DFT results

compound & space group & experimental value & theory & result \\
\hline
Ne & Im-3m, no. 229 & Ne (Fm-3m): band gap 21.69 eV (experimental value quoted from Haensel et al.) & LDA+SOC & calculated smallest direct gap 11.48 eV \\
La$_{2}$Mg$_{15}$In$_{2}$ intermetallic & R-3m, no. 166 & - & r²SCAN & mean Bader basin volume (La) 30.2 Å³; mean Bader basin volume (Mg) 13.3 Å³; mean Bader basin volume (In) 41.2 Å³ \\